Crystal; Symmetry; Case; Theory; Remark; Result; lab value
Sr2PtZn4Ge3; P-4m2; -; r2SCAN; -; "interband ε_2 at 3 eV 15; interband ε_2 at 5 eV 7.0"; -
BaCuTe2; I-4m2; -; r2SCAN+rVV10; -; theoretical energy band gap 0.00 eV; -
MgAg2SiSe4; I-42m; -; PET-OMat-S (machine-learned potential); -; "elastic stiffness coefficient c44 19.12 GPa; Poisson's ratio (Voigt–Reuss–Hill average) 0.360; longitudinal sound velocity v_l (polycrystalline) 3.790 km s⁻¹; transverse elastic wave velocity in the polycrystal 1.774 km s⁻¹; Debye characteristic temperature from elastic data 201.2 K"; -
Ru2ZnSb; Fm-3m; -; r2SCAN; metallic, and in good metals electrons carry most of the heat; "B/G 2.10; longitudinal speed of sound 5.61 km s⁻¹; speed of sound (transverse waves) 3.03 km s⁻¹; mean acoustic wave velocity 3.38 km s⁻¹; Debye temperature θ_D 410 K; minimum lattice thermal conductivity 1.1 W/(m K)"; -
MoMnGaC; P63mc; -; r2SCAN; -; "V_zz at the C nucleus 0.37 ×10²¹ V/m²; C quadrupolar asymmetry parameter η_Q 0.00"; -
La2RhPt7Ge; Amm2; -; r2SCAN; -; density of states at the Fermi level with spin-orbit coupling 0.46 per eV per atom; -
BaIr2GaSn; P4/nmm; -; r2SCAN; -; density of states at the Fermi level with spin-orbit coupling 0.41 per eV per atom; -
Ca3In6Bi2Sb; C2/m; -; r2SCAN; doubtful: the k-mesh, or the interpolation on it, may be too coarse; Γ-point frequency of the computational cell's topmost phonon branch 175.5 1/cm; -
Hf6In5Sb; Cmmm; -; r2SCAN; -; "average net Bader charge per Hf atom 0.82 e; average net Bader charge per In atom -0.75 e; average net Bader charge per Sb atom -1.17 e"; -
Y12Co6Ge; Im-3; -; r2SCAN; -; "Curie point 193 K; MFA critical temperature T_c 341 K; paramagnetic Curie temperature θ_p 341 K"; -
HfZn16; Cmcm; neutral Hf-site vacancy (V_Hf), hafnium chemical potential at its upper limit; r2SCAN; -; formation energy E_f 2.56 eV; -
Ca3Ta4O12F2; R-3m; -; a hybrid's calculation of manganese's light (HSE06 ΔSCF on r2SCAN+U's structure, scaled to measurement); -; luminescence energy of divalent manganese 1.947 eV; -
CaY4Al5; P4/mmm; -; r2SCAN; -; "unscreened Drude plasma frequency ħω_p 3.48 eV; lowest unscreened intraband plasma energy over electric-field directions 2.69 eV; energy of the lowest-lying plasmon 13.39 eV; localised surface plasmon Q factor (−ε_1/ε_2) for 633 nm light 0.04; absorptance averaged over the solar spectrum in the opaque limit 42 %; visible transmittance T_vis at a film thickness of 10 nm 16 %"; -
CsFeCl4; Pnma; (001) face, outermost layer Cl, subsurface Cl and CsCl2, from the bulk band edges; r2SCAN+U+rVV10; -; surface electron affinity (EA) 5.09 eV; -
ordered Cd0.5Zn0.5Se; Cm; Sm substituting for Cd (Sm_Cd), at (0.24, 0, 0.73) on Wyckoff site 2a, growth optimized to form this defect; r2SCAN+rVV10 with HSE06 band edges; -; "formation energy (charge +1, Fermi level at VBM) 0.04 eV; formation energy (charge 0, Fermi level at VBM) 1.87 eV"; -
Y6Sb3As2Te; C2/m; -; r2SCAN+rVV10; -; Te 5p partial density of states at the Fermi level per eV per Te atom 0.047; -
perovskite LaRhO3; -; Rh-site vacancy (V_Rh), at the allowed chemical potentials that minimize its formation energy; r2SCAN with HSE06 band edges; further charges may be stable; formation energy with the Fermi level at midgap 0.53 eV; -
La4InBiN; Cmcm; -; r2SCAN+rVV10; -; "mean atoms-in-molecules (AIM) basin volume for La 26.0 Å3; mean atoms-in-molecules (AIM) basin volume for In 45.7 Å3; mean atoms-in-molecules (AIM) basin volume for Bi 47.8 Å3; mean atoms-in-molecules (AIM) basin volume for N 15.6 Å3"; -
C24H22CuN4O8; P-1; -; r2SCAN+rVV10; -; on-site magnetic moment m_Cu 0.66 Bohr magnetons; -
Ca3Pd2; R-3; absolute temperature 300 K; r2SCAN; -; "heat-carrier mean free path (median) 27 nm; median speed of heat-carrying phonons 2.0 km s⁻¹; median relaxation time τ of the heat carriers 14 ps"; -
ordered In0.75Al0.25As0.75Sb0.25; R3m; -; PBEsol; -; "wavenumber of the lowest-lying optical phonon at the Brillouin zone centre (negative if imaginary) 30.99 1/cm; average κ_L at 300 K 9.151 W/(m K); κ_ph(300 K) perpendicular to the c axis 10.65 W/(m K); average κ_L at 300 K (isotopically pure) 9.171 W/(m K)"; -
InGaZnO4; P2/m; Zn-site vacancy adjacent to a Zn-site vacancy (V_Zn–V_Zn), atomically ordered alloy; HSE06; "v_Zn–v_Zn(0) can rearrange into a lower defect; v_Zn–v_Zn can rearrange into a lower defect"; magnetic moment (q = 0) 2 Bohr magnetons; -
tetragonal PbBi2Nb2O9; -; -; HSE06; -; volume per atom 13.4 Å^3/atom; volume 13.78 Å³/atom (diffraction)
Li4NCl; R-3m; (0001) in-plane biaxial strain of -0.5%; LDA; -; volume per atom 11.8 Å^3/atom; -
Na3U2TaN6; C2/m; -; r2SCAN; -; "V_zz at the Ta nucleus 18.0 ×10²¹ V/m²; Ta quadrupolar asymmetry parameter η_Q 0.00; magnitude of the Ta quadrupole coupling constant 1378 MHz; max. NQR freq. (Ta) 295 MHz"; -
VHf2TaSi4; Pmmm; at p = 6 GPa; PBEsol; -; DOS within ~0.2 eV of E_F 0.487 states/eV per atom; -
Na2Cu2ZrSe4; C2/m; -; r2SCAN; -; "number of 3d electrons per copper atom in filled states 9.7; DOS-weighted average of E − E_F over occupied Cu 3d states -2.53 eV; number of 4d electrons per zirconium atom in filled states 2.7; number of 4p electrons per selenium atom in filled states 4.9; DOS-weighted average of E − E_F over occupied Se 4p states -3.63 eV"; -
SnP4O12; Pbcn; -; r2SCAN; -; "V_zz at the Sn nucleus -5.81 ×10²¹ V/m²; Sn quadrupolar asymmetry parameter η_Q 0.83"; -
BiITe on In2Se3-tet; -; -; r2SCAN+rVV10; -; "interface binding energy 11.53 meV Å⁻²; vdW gap width 3.618 Å"; -
m-HfO2; -; Nb substituting for Hf adjacent to Si substituting for Hf (Nb_Hf–Si_Hf); PBE0; -; "transition level ε(2+/+) measured from the VBM 0.85 eV; transition level ε(+/0) measured from the VBM 4.45 eV; transition level ε(0/-) measured from the VBM 4.79 eV; transition level ε(-/2-) measured from the VBM 5.26 eV; transition level ε(2-/3-) measured from the VBM 5.63 eV"; -
crystalline Os in contact with a-Al2O3, with 4.5 O/nm² at the interface; -; -; r2SCAN; a learned potential made the glass; "work function Φ of the detached electrode 5.859 eV; ideal work of separation with unrelaxed surfaces 1.537 J/m²"; -
Ra2CuO2Cl; R-3m; -; r2SCAN+U+rVV10; -; magnetic moment per atom 0.00 μB per atom; -